Within r2SCAN+U, trirutile-type Li2MoF6 [P42/mnm] is found to have an electron effective mass in the ab plane of 11 mₑ. titanium silicide (Ti₃Si) [P4₂/n, #86] was studied in r2SCAN, where its closest Ti–Si contact distance equals 2.55 Å. Within r2SCAN, scandium aluminum antimonide (Sc₅AlSb₂) [I4/mcm, #140] is found to have a Sc 3d orbital occupancy per atom of 1.9, a band center ε_3d − E_F of occupied Sc states of -1.57 eV, an Al 3p orbital occupancy per atom of 2.7, a band center ε_3p − E_F of occupied Al states of -2.05 eV, a Sb 5s orbital occupancy per atom of 1.5 and a band center ε_5s − E_F of occupied Sb states of -10.15 eV. Na₂GdIO₆ [P2₁/c, #14] was studied in r2SCAN shifted to the HSE06 gap, where its refractive index in the long-wavelength limit equals 1.82, its electronic dielectric constant equals 3.31, its real part of the complex refractive index at 589 nm equals 1.85, its long-wavelength birefringence equals 0.004, its birefringence Δn at 589 nm equals 0.004 and its Abbe number (ν_d) equals 41. Within rVV10, VN₂S₆ [R3, #146] (+2.25% equibiaxial strain in (0001)) is found to have a density of states within about 0.2 eV of the Fermi energy of 0.416 states/eV per atom, a strain energy per atom of 7.424 meV per atom and an average in-plane stress (tensile positive) of 2.902 GPa. Experimentally, Ag2O (Pn-3m) has a volume of 17.98 Å³/atom (diffraction). silver oxide (Ag₂O) [Pnma, #62] was studied in PBEsol, where its volume per atom equals 13.9 A^3/atom. Within r2SCAN+rVV10, thallium beryllium chloride (TlBeCl₃) [C2/m, #12] is found to have a Tl 6s orbital occupancy per atom of 1.9, a band center ε_6s − E_VBM of occupied Tl states of -2.58 eV, a Tl 6p orbital occupancy per atom of 0.7, a Cl 3p orbital occupancy per atom of 5.4 and a band center ε_3p − E_VBM of occupied Cl states of -1.89 eV. the LuRh₂(110) (Fd-3m)/HfSe₃(001) (P2₁/m) interface was studied in r2SCAN+rVV10 (remark: this method failed a lab check: work of separation), where its interface separation energy equals 1.97 J/m². Within PET-OMat-S+D3(BJ) (machine-learned potential), Hg₃Zn₃Se₄Te₂ [Cm, #8] (under 1 GPa) is found to have a lowest ω_opt(Γ) (< 0 if imaginary) of 13.33 cm⁻¹. Within r2SCAN, RbSrH2F [P4/mmm] is found to have a hole effective mass (harmonic mean over directions) of 0.877 mₑ. Fe2Bi2O7 [C2/m] was studied in PBEsol, where its lowest ω_opt(Γ) (< 0 if imaginary) equals 67.50 cm⁻¹. Within r2SCAN, Co3Ag2Ru3 [P3m1] (on the lattice of Co3Ag2Cu3) is found to have a net spin moment of 0.82 μ_B/atom. Within r2SCAN+rVV10 shifted to the HSE06 gap, Pb₆SeS₅ [C2/m, #12] is found to have a theoretical absorption edge offset above E_g of 0.15 eV, a direct absorption onset at α = 10 μm⁻¹ of 1.93 eV, a direct optical absorption coefficient α at λ = 589 nm of 14 per μm and an ideal solar conversion efficiency of a 0.5 micron thick PV cell without phonon-assisted absorption of 22.8 %. Experimentally, CO2 (Pa-3) at ambient pressure has a volume of 14.82 Å³/atom (150 K, diffraction). Within HSE06+D3, CO₂ phase III (under 1 GPa) is found to have a volume per atom of 13.7 A^3/atom. The Hᵢ defect in ordered Ge₀.₂₅Si₀.₇₅O₂ [P3₂21, #154] was studied in r2SCAN with HSE06 band edges, where its trap level E_t − E_v (+/-) equals 4.59 eV and its trap depth E_c − E_t (+/-) equals 2.38 eV. Within r2SCAN, SrCa₄La intermetallic [P4/mmm, #123] is found to have an average Bader charge of Sr of 0.75 e. KMnPuTe3 [P21/m] was studied in r2SCAN+rVV10 shifted to the HSE06 gap, where its refractive index in the long-wavelength limit equals 2.46, its electronic dielectric constant equals 6.06, its real part of the complex refractive index at 589 nm equals 2.85, its long-wavelength birefringence equals 0.260, its birefringence Δn at 589 nm equals 0.618 and its direct absorption onset at α = 1 μm⁻¹ equals 2.03 eV. Within r2SCAN with HSE06 band edges, Al on Si's site in reidite (ZrSiO4) [I41/a] is found to have a ZPL (e⁻ capture at q = 0) of 4.97 eV, a ⟨ħω⟩ (e⁻ capture, initial q = 0) of 64 meV, a lower bound on the HR factor for electron capture at charge 0 of 16.7, a classical nonradiative multiphonon (NMP) barrier for electron capture in charge state 0 of 3.55 eV and a free-to-bound emission peak (radiative electron capture, initial q = 0) of 3.90 eV. Within HSE06, the F_O defect in lanthanum rhodium oxide (LaRhO₃) [Pnma, #62] (on the 8d position, fractional coordinates 0.2, 0.55, 0.7) (remark: further charges may be stable) is found to have a trap level E_t − E_v (+/0) of 1.56 eV and a trap depth E_c − E_t (+/0) of 0.57 eV. Within r2SCAN+rVV10, LiLa₃Y₃Al₃Se₁₄ [P1, #1] is found to have a ρ_calc of 5.22 g/cm^3, a formation energy with respect to competing phases of 90 meV per atom and a crystal binding energy relative to isolated atoms of 4.95 eV atom⁻¹. Within SevenNet-0 (machine-learned potential), Ag₈InSn₃ intermetallic [Imm2, #44] is found to have a bulk modulus B_0 of 65 GPa. Within r2SCAN, SrLa₂Sn₂ intermetallic [P4/mbm, #127] is found to have a bulk modulus B_0 of 47 GPa. Within r2SCAN, Ba₂Ca(BO₃)₂ [C2/m, #12] is found to have an average Bader charge of Ba of 1.61 e, an average Bader charge of Ca of 1.60 e, an average Bader charge of B of 2.39 e and an average Bader charge of O of -1.60 e. CrRuRh₂ intermetallic [Pmm2, #25] was studied in r2SCAN, where its intraband plasma frequency equals 4.62 eV, its r.m.s. Fermi speed equals 3.67 ×10⁵ m/s, its figure of merit ρ_0λ equals 9.27 ×10⁻¹⁶ Ω m², its minimum plasma frequency equals 3.32 eV, its maximum Drude plasma frequency equals 5.58 eV and its best-axis ρλ equals 6.54 ×10⁻¹⁶ Ω m². a Nb₃Ir/a-HfO₂ stack was studied in r2SCAN (remark: a learned potential made the glass; this method failed a lab check: effective work function on HfO₂), where its effective work function (EWF) equals 3.784 eV. Within r2SCAN, Na2UTe2O10 [C2/m] is found to have a closest Te–O contact distance of 1.80 Å, a closest U–O contact distance of 1.81 Å and a closest Na–O contact distance of 2.33 Å. Within r2SCAN+rVV10, Cs₂UO₂(NO₃)₄ [P2₁/c, #14] is found to have a ρ_calc of 4.12 g/cm^3, a formation energy with respect to competing phases of -7 meV per atom and a crystal binding energy relative to isolated atoms of 4.46 eV atom⁻¹. BaSrSn [Pnma] (temperature: 300) was studied in r2SCAN, where its c-axis lattice thermal conductivity at room temperature from the Boltzmann transport equation with r2SCAN equals 1.11 W/(m K). strontium copper oxide (Sr₂CuO₃) [Immm, #71] (+1% equibiaxial strain in (010)) was studied in r2SCAN, where its density of states within about 0.2 eV of the Fermi energy equals 0.118 states/eV per atom, its strain energy per atom equals 1.801 meV per atom and its average in-plane stress (tensile positive) equals 1.960 GPa. Within r2SCAN, barium yttrium titanium oxide (Ba₃YTi₂O₉) [P-3m1, #164] is found to have a Curie temperature of 121 K, a T_MFA of 195 K, a T_CW of 195 K and a magnon energy bandwidth of 512 meV. Within LDA, a nanosheet of nickel telluride (NiTe) (two monolayers in the same orientation, tellurium above nickel) is found to have a theoretical band gap E_g of 0.00 eV. the Pd₂Si/AlGaN₂(0001) interface was studied in r2SCAN, where its interfacial energy σ equals 1.87 J/m².